{"formula": "Cd(0001)/Sr-terminated SrHfO3(101) (orthorhombic perovskite structure) interface", "xc": "r2SCAN+rVV10", "interfacial separation [Å]": 2.86}
{"formula": "Ra2UO3N", "sg": "Immm", "xc": "r2SCAN shifted to the HSE06 gap", "n_a(589 nm)": 2.29, "n (E ∥ b, λ = 589 nm)": 2.07, "c-axis refractive index at 589 nm": 2.10}
{"formula": "BaY2Mo4O16", "sg": "C2/c", "xc": "r2SCAN", "n(Ba 5p) per atom summed over filled states": 5.9, "barycentre of the filled part of the Ba 5p band referenced to the valence band edge E_v [eV]": -9.78, "n(Y 4d) per atom summed over filled states": 1.1, "barycentre of the filled part of the Y 4d band referenced to the valence band edge E_v [eV]": -3.06, "n(Mo 4d) per atom summed over filled states": 3.4, "barycentre of the filled part of the Mo 4d band referenced to the valence band edge E_v [eV]": -3.83}
{"formula": "FeAl5", "sg": "I4/mcm", "xc": "r2SCAN", "site magnetic moment (max.) [μ_B]": 1.28, "net magnetization [T]": 0.00, "absolute value of the spin polarization at E_F [%]": 0.00, "energy by which FM order is favored over the best competing order [meV per magnetic atom]": -8}
{"formula": "MgMoO4", "sg": "Cmcm", "case": "sulfur-for-oxygen substitution (S_O) (3-fold site), site fraction 1/24", "xc": "DSH", "calculated max. energy gap near E_F [eV]": 5.881, "calculated electronic gap between occupied and empty levels [eV]": 5.881, "lab value": "undoped MgMoO4 (C2/m): band gap 4.97 eV (single crystal, optical absorption edge)"}
{"formula": "WMoO6", "sg": "Amm2", "case": "niobium-for-molybdenum substitution (Nb_Mo)", "xc": "r2SCAN with HSE06 band edges", "unpaired-electron count n_unp at a net charge of +2": 1, "unpaired-electron count n_unp at a net charge of +1": 0.00, "unpaired-electron count n_unp at a net charge of -1": 0.00}
{"formula": "pseudobrookite Ga2TiO5", "xc": "r2SCAN", "ΔE_hull [meV per atom]": 43, "E_coh [eV/atom]": 5.58, "density [g/cm³]": 5.00}
{"formula": "NaAlF4", "sg": "Cmcm", "xc": "r2SCAN", "44 component of the elastic stiffness tensor in Voigt notation [GPa]": 29.7, "55 component of the elastic stiffness tensor in Voigt notation [GPa]": 53.4, "66 component of the elastic stiffness tensor in Voigt notation [GPa]": 38.0}
{"formula": "CaIn", "sg": "Pm-3m", "xc": "the RPA on formation and cohesion (on r2SCAN's orbitals)", "remark": "from fcc In", "formation energy in the random phase approximation [eV/atom]": -0.441}
{"formula": "K2HgSnTe4", "sg": "I-42m", "xc": "r2SCAN+rVV10", "E_f [eV/atom]": -0.69}
{"formula": "Zn23Ge12.3Sn5.7O59 glass", "xc": "r2SCAN+rVV10", "remark": "a learned potential made the glass; this method failed its lab check; its conductivities tend to be low", "κ_AF at 300 K [W/m-K]": 0.746, "thermal diffusivity D at T = 300 K [mm²/s]": 0.293}
{"formula": "body-centered tetragonal ZnO", "xc": "HSE06", "calculated VBM–CBM gap [eV]": 2.56, "lab value": "ZnO (wurtzite, P63mc): band gap 3.2 eV"}
{"formula": "Pb3S2Te", "sg": "Immm", "xc": "PBEsol", "remark": "doubtful: the gap is so narrow that the bands may be crossed or inverted", "calculated minimum direct band gap [eV]": 0.086}
{"formula": "interfacial Al occupying Ge or Si lattice sites in the SiO2/Si0.75Ge0.25(001) heterostructure", "case": "1.66×10¹⁴ atoms/cm²", "xc": "r2SCAN", "remark": "includes band bending; an idealized interface; this method failed its lab check", "dopant-induced potential step at the SiO2/Si0.75Ge0.25 interface (positive when SiO2 bands rise relative to Si0.75Ge0.25) [eV]": 0.77}
{"formula": "FeIrPt2", "sg": "Cmmm", "xc": "r2SCAN", "DOS at E_F with SOC [per eV per atom]": 0.79, "E_coh (SOC) [eV/atom]": 5.48}
{"formula": "low quartz (SiO2)", "case": "interstitial platinum atom (Pt_i)", "xc": "DD-RSH-CAM", "remark": "further charges may be stable", "zero-phonon transition energy for hole capture by the q = 0 defect [eV]": 6.18, "free-to-bound emission peak (radiative hole capture, initial q = 0) [eV]": 4.36, "photoluminescence linewidth at 300 K for recombination of a valence-band hole with the defect in charge state 0 [eV]": 0.87}
{"formula": "U3Sb4", "sg": "I-43d", "xc": "HSE06", "calculated VBM–CBM gap [eV]": 0.00}
{"formula": "C14H14N2O4Zn", "sg": "P-1", "xc": "r2SCAN+rVV10", "Bader partial charge averaged over N sites [e]": -1.33, "Bader partial charge averaged over H sites [e]": 0.08, "Bader partial charge averaged over Zn sites [e]": 1.38, "Bader partial charge averaged over C sites [e]": 0.38, "Bader partial charge averaged over O sites [e]": -1.28}
{"formula": "Tl2HfBr6", "sg": "C2/m", "xc": "HSE06", "remark": "without LO-TO splitting", "highest-frequency Γ mode without LO–TO splitting [1/cm]": 200}
{"formula": "Pm-3m ScAl3(100) on C2/m As2Te3(100)", "xc": "r2SCAN+rVV10", "smallest cross-interface atomic separation [Å]": 2.53, "interfacial dipole shift [eV]": -0.749}
{"formula": "V10CuAu", "sg": "C2/m", "case": "shear strain of +1.5% between the [010] and [100] directions", "xc": "PBEsol", "electronic density of states near the Fermi level (within about 0.4 eV) [states/eV per atom]": 1.075, "strain energy [meV per atom]": 0.701, "τ [GPa]": 1.129}
{"formula": "Ag8TeSe6", "sg": "Pmn21", "xc": "r2SCAN", "ΔE_hull [meV per atom]": 47, "E_coh [eV/atom]": 2.76, "density [g/cm³]": 6.96, "E_form (SOC) [eV/atom]": -0.061}
{"formula": "CuAmOSe", "sg": "P4/nmm", "xc": "r2SCAN", "net magnetization [T]": 1.02, "spin polarization of the density of states at the Fermi level [%]": 100}
{"formula": "CuFeAlO4", "sg": "P21", "xc": "r2SCAN+U", "energy separation to the next valence band of the same spin [eV]": 0.00}